TiNi2Pt [Fm-3m] | GGA-PBEsol | lowest zone-center optical phonon frequency (negative if imaginary): 147.3 cm⁻¹
tetragonal LaAu₂Ge₂ (lanthanum gold germanide) [I4/mmm, #139] | r²SCAN | formation energy per atom: -0.64 eV atom⁻¹
rhombohedral In₅P₂As₃ [R3m, #160] | optB88-vdW (remark: doubtful: it includes the strain energy of another functional's geometry) | formation energy per atom: -0.20 eV atom⁻¹
A15 Nb3Ga [Pm-3n] | r²SCAN | formation energy per atom: -0.24 eV atom⁻¹
Cs4BiO3I [R3m] | r²SCANh | calculated direct gap E_g^dir: 3.06 eV | calculated density: 4.73 g/cm³
hexagonal Ba₆AuInN₂ (barium gold indium nitride) [P6̄m2, #187] | r²SCAN | calculated density: 5.63 g/cm³ | energy above the convex hull of competing phases: 34 meV/atom | E_coh: 3.36 eV atom⁻¹ | density of states at the Fermi level: 0.65 per eV per atom
tetragonal MgHgS₂ (magnesium mercury sulfide) [P4̄m2, #115], ε_[001] = -2%, uniaxial | GGA-PBEsol | average transverse strain: 0.802 %
monoclinic ZnCd₃S₃Se [Cm, #8] | PET-OMAD-S (machine-learned potential) | formation energy per atom: -0.64 eV atom⁻¹
cubic SICl₃ [I4̄3m, #217] | r²SCAN+D4 | formation energy per atom: -0.14 eV atom⁻¹
NbN/1.4 nm HfO₂/0.8 nm SiO₂ gate stack with 1 Al in the cap plane, 3 N in the oxygen plane, 4 Re in the contact plane and 4 C in the second plane | GGA-PBE | interfacial separation energy: 6.91 J m-2
8H-silicon carbide [P6₃mc, #186], (0001) biaxial strain, ε = +3% | GGA-PBEsol | static dielectric constant: 10.9; vs experiment: unstrained SiC (phase not stated): static permittivity = 10.03
tetragonal CsInHf₂O₆ (cesium indium hafnium oxide) [P4/mmm, #123], pressure: 6 GPa | MACE-MPA-0 (machine-learned potential) | lowest zone-center optical phonon frequency (negative if imaginary): -119.4 cm⁻¹
rhombohedral Tl₂ICl [R3̄m, #166] | r²SCAN | r2SCAN high-frequency relative permittivity: 5.04
tetragonal WSF₄ [I4mm, #107] | r²SCAN+D4 | stabilisation energy of the polar phase relative to the non-polar reference: 158.0 meV/atom | polarisation switching energy barrier E_b: 158.0 meV/atom
rhombohedral germanium monotelluride, pressure: 1 GPa | SCAN | average volume per atom: 25.8 Å³/atom; vs experiment: GeTe (Fm-3m) at ambient pressure: volume = 27.16 Å³/atom (diffraction)
triclinic Mg₂Hf₃Ta₂O₁₃ (magnesium hafnium tantalum oxide) [P1, #1] | GGA-PBE | formation energy per atom: -3.05 eV atom⁻¹
rhombohedral carbon [R3̄m, #166], (0001) biaxial strain, ε = -1% | GGA-PBE | calculated band gap: 0.00 eV; vs experiment: unstrained C (phase not stated): band gap = 5.5 eV (293 K, insulating carbon)
orthorhombic MnNi₄P (manganese nickel phosphide) [Pmn2₁, #31] | r²SCAN | largest atom-resolved magnetic moment: 3.80 μB | μ_0M_s: 0.87 T | Fermi-level spin polarization magnitude: 26 % | energy change from FM to the most stable non-FM ordering: 19 meV per magnetic atom
LiCuBe4 [P63mc] | r²SCAN | magnetic moment per atom: 0.00 μB/atom
BaTh2Si6 [P6/mmm] | r²SCAN | formation energy per atom: -0.53 eV atom⁻¹
tetragonal Li₄I₃Br [I4̄2m, #121] | HSE | calculated direct gap E_g^dir: 5.36 eV
monoclinic MgP₂TiS₆ [C2, #5], free-standing 2D crystal, 2-layer stack | PBE+rVV10L (remark: not the ground state; doubtful: it includes the strain energy of another functional's geometry) | cleaving energy: 0.21 J m-2
hexagonal NdCuSi (neodymium copper silicide) [P6̄m2, #187] | r²SCAN (remark: 4f moments left out) | largest atom-resolved magnetic moment: 0.08 μB | μ_0M_s: 0.05 T | Fermi-level spin polarization magnitude: 38 %
orthorhombic Sr₄SbCl₅ [Immm, #71] | HSE | calculated direct gap E_g^dir: 2.01 eV
tetragonal Ce-Pd-Ga compound CePd₂Ga₂ [P4/nmm, #129] | r²SCAN | calculated band gap: 0.00 eV
brucite (MgH₂O₂) | PBE+D3(BJ) | average volume per atom: 7.9 Å³/atom; vs experiment: volume = 8.20 Å³/atom (diffraction)
rhombohedral AgPdF₃ (silver palladium fluoride) [R3̄c, #167] | r²SCAN linear response, Monte Carlo | antiferromagnetic ordering temperature T_N from linear-response exchange parameters: 488 K
Ta7C6 [R-3] | GGA-PBE | formation energy per atom: -0.62 eV atom⁻¹
KNaNb2O6 [Imm2] | r²SCAN | magnetic moment per atom: 0.00 μB/atom
orthorhombic Li-La compound Li₃La [Cmcm, #63] | r²SCAN | highest Γ-point phonon frequency without LO–TO splitting: 317 cm⁻¹ | frequency of the lowest-lying optical mode: 33 cm⁻¹ | La vibrational wavenumber (in phase with its own images): 53 cm⁻¹
tetragonal B₃N₂P [I4̄m2, #119], (100) biaxial strain, ε = +2% | GW (G0W0@PBEsol) | calculated band gap: 1.84 eV
anhydrite II (calcium sulphate), (001) surface plane, film 3.5 angstroms in thickness | r²SCAN+D3(BJ) | E_vac − E_VBM: 7.16 eV